Calculated properties

Task: estimate the r2SCAN meta-GGA result for TiTaCo2Si2 (Amm2) (-1.2% biaxial strain in the (010) plane).
Answer: lowest optical phonon frequency at Γ (imaginary shown as negative) 97.74 cm⁻¹

Q: What does HSE06+D3(BJ) give for LaHBrI (P3m1) (on the lattice of LuHBrI)?
A: The calculated Eg (direct) is 3.484 eV.

Task: estimate the r2SCANh, of the electrons alone, at long wavelengths result for SrErAl3SiO3N4 (P6_3mc, #186).
Answer: n_max − n_min 0.047 and refr. index 1.970

Task: estimate the r2SCAN meta-GGA result for the (10-10) Fe2Co3Ge surface (P-3m1, #164) (top layer a half layer of CoGe, then FeCo).
Answer: WF 4.70 eV

Task: estimate the r2SCAN meta-GGA result for YSc2Zr3N6 (C2/m, #12).
Answer: stiffness coefficient c44 170 GPa, stiffness coefficient c55 169 GPa, stiffness coefficient c66 166 GPa, stiffness coefficient c15 -12.4 GPa, stiffness coefficient c25 11.5 GPa and stiffness coefficient c35 0.9 GPa

Q: What does r2SCAN meta-GGA give for Zr3Fe2Ga4 (C2/m, #12)?
A: The electron occupation of the 4d subshell per zirconium atom is 3.1, the band center ε_4d − EF of occupied Zr states is -1.97 eV, the electron occupation of the 3d subshell per iron atom is 6.7, the band center ε_3d − EF of occupied Fe states is -2.45 eV, the electron occupation of the 4s subshell per gallium atom is 1.1 and the band center ε_4s − EF of occupied Ga states is -6.93 eV.

Q: What does r2SCAN meta-GGA give for Ti2V2Ga3 (Cmmm)?
A: The bare conduction-electron plasma energy Ep is 3.87 eV, the lowest of the three principal unscreened plasma energies is 2.98 eV, the energy of the lowest-lying plasmon is 16.35 eV, the fraction of incident sunlight absorbed by an opaque specimen is 43 %, the VLT (10 nm film) is 21 % and the width of the photon-energy range with hyperbolic dispersion is 0.00 eV.

Q: What does r2SCAN meta-GGA give for Y2Ru2Ga2C (C2/m, #12)?
A: The partial DOS of Y 4d states at EF per eV and Y atom is 0.46, the partial DOS of Ru 4d states at EF per eV and Ru atom is 0.46, the partial DOS of Ga 4s states at EF per eV and Ga atom is 0.029, the partial DOS of Ga 4p states at EF per eV and Ga atom is 0.23 and the partial DOS of C 2p states at EF per eV and C atom is 0.14.

Q: What does HSE06 with spin–orbit coupling give for conduction electrons in Th3N4 (R-3m, #166)?
A: The S at carrier concentration 1e+18 cm⁻³ and T = 300 K is -618 uV/K, the S at carrier concentration 1e+19 cm⁻³ and T = 300 K is -420 uV/K, the S at carrier concentration 1e+20 cm⁻³ and T = 300 K is -227 uV/K and the S at carrier concentration 1e+21 cm⁻³ and T = 300 K is -72 uV/K.

Task: estimate the r2SCAN+rVV10 result for Y3BiS6 (R-3, #148) (T = 600 K).
Answer: frequency at 50% cumulative lattice thermal conductivity 32 cm⁻¹ and frequency at 90% cumulative lattice thermal conductivity 111 cm⁻¹

Q: What does r2SCAN with spin–orbit coupling give for C16H12F4N2 (P2_1/c, #14)?
A: The r2SCAN-calculated gap including spin-orbit effects is 3.42 eV.

Experiment gives YMn6Ge6 (P6/mmm) an ordered moment of 1.98 μB (for Mn, 2 K, neutron diffraction).
Q: What does r2SCAN meta-GGA give for YMn6Ge6 (P6/mmm)?
A: The maximum integrated spin magnetization within an atomic sphere is 2.46 Bohr magnetons and the energy by which the best altermagnetic configuration is favored over the best non-altermagnetic one is -172 meV per magnetic atom.

Task: estimate the r2SCAN meta-GGA result for RbAg3Zn4F12 (Im-3, #204).
Answer: atomic volume 12.8 Å^3/atom

Q: What does r2SCAN meta-GGA give for PaPuS3 (Pnma, #62)?
A: The atomic volume is 22.5 Å^3/atom.

Task: estimate the r2SCAN meta-GGA result for the (100) Cu3SbS4 surface (Pmn2_1, #31) (top layer CuSbS2, then Cu2S2).
Answer: WF 5.31 eV

Task: estimate the TASK result for Ba2LuPO6 (Fm-3m, #225).
Answer: conduction-band effective mass 0.88 m_e

Q: What does r2SCAN meta-GGA give for TaWMn4 (P-3m1, #164)?
A: The partial DOS of Ta 5d states at EF per eV and Ta atom is 0.82, the partial DOS of W 5d states at EF per eV and W atom is 0.92 and the partial DOS of Mn 3d states at EF per eV and Mn atom is 0.60.

Q: What does r2SCAN meta-GGA give for CuSO4 (C2/c) (at 600 K)?
A: The lattice thermal conductivity κL is 2.4 W m⁻¹ K⁻¹, the isotope-pure lattice thermal conductivity (LTC) is 2.4 W m⁻¹ K⁻¹, the lattice thermal conductivity at a crystallite size of 100 nm is 2.1 W m⁻¹ K⁻¹, the lattice thermal diffusivity is 0.87 mm²/s, the CV/V is 2.78 MJ/(m³ K) and the heat-capacity-weighted anharmonic phonon linewidth as a percentage of frequency is 6.3.

Task: estimate the r2SCAN+rVV10 result for SrAm2Se4 (I-42d, #122).
Answer: EFG tensor eigenvalue Vzz for Sr 2.36 ×10²¹ V/m², (Vxx − Vyy)/Vzz at the Sr site 0.00, Sr quadrupolar coupling magnitude 17.4 MHz, max. NQR freq. (Sr) 2.90 MHz, EFG tensor eigenvalue Vzz for Se 3.10 ×10²¹ V/m² and (Vxx − Vyy)/Vzz at the Se site 0.87

Q: What does r2SCAN+rVV10 with HSE06 band edges give for Fm-3m TaC(100) on Pnma SrSnO3(001) (remark: this method failed a lab check: a barrier's change between two metals on one substrate)?
A: The electron injection barrier is 0.145 eV and the hole injection barrier is 3.43 eV.

Q: What does vdW-DF give for α-Ti (biaxial ε∥ = +1.2%, (10-10) plane)?
A: The lowest optical phonon frequency at Γ (imaginary shown as negative) is 125.8 cm⁻¹.

Task: estimate the r2SCAN meta-GGA result for the (100) Ba3P3N7 surface (P2/c, #13) (top layer a half layer of Ba, then N).
Answer: specific surface energy 0.95 J m⁻²

Task: estimate the DFT (PBEsol) result for Mo substituting for Zr in ZrPdAg (P4/nmm) (1 in 8).
Answer: ΔE_sub 1.13 eV

Task: estimate the r2SCAN+rVV10 result for BeO(10-10) [P6_3mc]/Ru(10-10) [P6_3/mmc] (remark: this method missed its lab check).
Answer: clamped-ion relative permittivity of the film in the thickness direction 2.95